DFT results

LaCuAl6 (P4/mmm) was studied in DFT-r2SCAN, where its V/N equals 19.2 Å^3/atom. Within DFT-r2SCAN, CsF₈H₂Pa (P3̄) is found to have a V/N of 16.5 Å^3/atom. Within DFT-r2SCAN, MnNbRh₂ (P4/mmm) is found to have a V/N of 14.8 Å^3/atom. Cu₂GeMnSe₄ (I4̄2m) was studied in PET-OMat-S (machine-learned potential), where its V/N equals 22.8 Å^3/atom. F₆MgNa₂Ni (P2₁/c) was studied in r2SCAN+U, where its V/N equals 11.2 Å^3/atom. In experiments on unstrained C16H4Cl4N4 (P-1), the volume is 12.89 Å³/atom (296 K, diffraction). C₁₆H₄Cl₄N₄ (P1̄) (+1% equibiaxial strain in (010)) was studied in r2SCAN+D3(BJ)-ATM, where its V/N equals 12.8 Å^3/atom. Within PET-OMAD-S+D3(BJ) (machine-learned potential), Cu₄SSe₅Zr₂ (Cm) is found to have a V/N of 18.6 Å^3/atom. Measurements on WSe2 (P63/mmc) find a volume of 20.26 Å³/atom (diffraction). 2H-WSe2 (P63/mmc) was studied in GFN1-xTB (tight binding), where its V/N equals 18.9 Å^3/atom. BaPd2 (P6/mmm) was studied in DFT-r2SCAN, where its V/N equals 26.0 Å^3/atom. CuMnSe2 (P1) was studied in DFT-r2SCAN, where its V/N equals 20.2 Å^3/atom. Within DFT (LDA), PbS₃Sn (Pm3̄m) (external pressure of 12 GPa) is found to have a V/N of 21.0 Å^3/atom. O₆OsRb₂Tl₃ (C2/m) was studied in DFT-r2SCAN, where its V/N equals 18.7 Å^3/atom. FeNi₉V₂ (Immm) was studied in DFT-PBEsol, where its V/N equals 10.7 Å^3/atom. Within r2SCAN+U+rVV10, Rb2TiBr5 (Pmmm) is found to have a V/N of 35.5 Å^3/atom. Within DFT-r2SCAN, LiMgSn (F4̄3m) is found to have a V/N of 24.9 Å^3/atom. Br₆KLaPb (P3̄1c) was studied in r2SCAN+rVV10, where its V/N equals 38.4 Å^3/atom. NiScGaO4 (Imma) was studied in r2SCAN+U, where its V/N equals 10.8 Å^3/atom. Co₃InSn₂ (P6/mmm) was studied in DFT-PBEsol, where its V/N equals 16.5 Å^3/atom. Within DFT-r2SCAN, K2Os3NbO12 (C2) is found to have a V/N of 14.8 Å^3/atom. YCuSe2 (P2/m) was studied in DFT-r2SCAN, where its V/N equals 23.1 Å^3/atom. CrF₃ (R3̄c) was studied in DFT-PBE, where its V/N equals 12.6 Å^3/atom. AsGaO₃ (R3m) was studied in r2SCAN+D3(BJ)-ATM, where its V/N equals 12.3 Å^3/atom. Within DFT-r2SCAN, BSeZr₂ (R3̄m) is found to have a V/N of 17.6 Å^3/atom. kesterite Cu₂SiTe₄Zn was studied in HSE06+D3, where its V/N equals 25.5 Å^3/atom.